DFT results

- TaP (space group P63/mmc), on the lattice of VP: PBEsol electrical resistivity at 300 K 15.5 μΩ cm; vs lab value: unstrained TaP (I41md): resistivity = 77.98 μΩ cm (single crystal, in the basal plane, 300 K, dc transport in a PPMS)
- A15 Nb₃Sb, P = 9 GPa: r2SCAN (remark: doubtful) electrical resistivity at 300 K 59.4 μΩ cm; vs lab value: Nb3Sb (Pm-3n) at ambient pressure: resistivity = 70 μΩ cm (single crystal, 295 K, spot-welded leads)
- strontium silicide (SrSi) (space group Cmcm), with the lattice vectors of BaSi: PBEsol electrical resistivity at 300 K 48.4 μΩ cm
- Ti-Ta-Al compound TiTaAl₂ (space group P4/mmm): PBEsol electrical resistivity at 300 K 16.1 μΩ cm
- CuAl2-type AgIn₂: r2SCAN electrical resistivity at 300 K 13.9 μΩ cm
- B1 LaS: PBEsol electrical resistivity at 300 K 14.3 μΩ cm; vs lab value: resistivity = 25 μΩ cm (295 K)
- lutetium nickel silicide (LuNiSi₃) (space group Cmmm): r2SCAN electrical resistivity at 300 K 24.2 μΩ cm
- CsCl-type AuY: r2SCAN electrical resistivity at 300 K 25.8 μΩ cm
- AlB2-type TiB2 (space group P6/mmm): r2SCAN electrical resistivity at 300 K 6.8 μΩ cm; vs lab value: resistivity = 7 μΩ cm
- Hf2TiC3 (space group P-3m1): PBEsol electrical resistivity at 300 K 14.7 μΩ cm
- cobalt telluride (CoTe) (space group P6₃/mmc): PBEsol electrical resistivity at 300 K 18.3 μΩ cm
- Zr-Ni-Zn compound ZrNiZn₂ (space group F4̄3m): r2SCAN electrical resistivity at 300 K 52.4 μΩ cm
- WMoGeSi (space group P3m1): PBEsol electrical resistivity at 300 K 16.5 μΩ cm
- B2 ZrRu: r2SCAN electrical resistivity at 300 K 6.2 μΩ cm
- Lu₃As₂Te (space group P6₃/mmc): r2SCAN electrical resistivity at 300 K 21.0 μΩ cm
- rock salt HfC, under +1.5% shear between [001] and [110]: PBEsol electrical resistivity at 300 K 13.4 μΩ cm; vs lab value: unstrained HfC (rock salt, Fm-3m): resistivity = 45 μΩ cm
- IrO2 (space group P42/mnm), at 3 GPa: PBEsol electrical resistivity at 300 K 7.7 μΩ cm; vs lab value: IrO2 (P42/mnm) at ambient pressure: resistivity = 50 μΩ cm (300 K)
- Ca-Y-Cd-In compound CaYCdIn (space group F4̄3m): r2SCAN electrical resistivity at 300 K 20.2 μΩ cm
- B2 YZn (space group Pm-3m), +2% biaxial strain in the (001) plane: PBEsol electrical resistivity at 300 K 65.1 μΩ cm; vs lab value: unstrained YZn (β' (ordered beta-brass type), Pm-3m): resistivity = 30 μΩ cm (single crystal, 298 K, approximate value)
- D022-TiGa₃: PBEsol electrical resistivity at 300 K 11.7 μΩ cm
- zirconium niobium carbide (ZrNbC₂) (space group P4/nmm), superlattice with 2/2 periodicity: PBEsol electrical resistivity at 300 K 32.5 μΩ cm; vs lab value: Zr0.5Nb0.5C (alloy, Fm-3m): resistivity = 68 μΩ cm (before irradiation)
- cesium iridium phosphide (CsIr₂P₂) (space group I4/mmm): PBEsol electrical resistivity at 300 K 21.9 μΩ cm
- Ag-Al compound AgAl₃ (space group I4/mmm): PBEsol electrical resistivity at 300 K 6.4 μΩ cm
- RuCu2Al (space group F-43m), on the lattice of NiCu2Al: r2SCAN electrical resistivity at 300 K 6.6 μΩ cm